DFT results

Compound; Space group; Case; Functional; Remark; Cell volume per atom [Å³ per atom]; experimental value
Mn-Rh compound Mn₃Rh; No. 139; -; r²SCAN; -; 14.1; -
α-P₄S₃; -; -; B3LYP; it relaxed far from the starting structure; 136.2; volume 24.29 Å³/atom (diffraction)
BaCrNiAs2; I-4m2; -; r²SCAN; doubtful; 21.1; -
Hf2RuNiBi2; I-42d; -; GGA-PBEsol; -; 20.5; -
Nb-Ru-Ir compound Nb₃Ru₄Ir; No. 139; -; SevenNet-0 (machine-learned potential); -; 15.6; -
cubic ZnKF₃; -; at 5 GPa; HSE; -; 12.8; ZnKF3 (Pm-3m) at ambient pressure: volume 13.29 Å³/atom (diffraction)
Sr₂LaSi₄ (strontium lanthanum silicide); No. 71; -; r²SCAN; -; 24.8; -
AlZn₃GaSe₆ (aluminum zinc gallium selenide); No. 160; -; rVV10; -; 23.9; -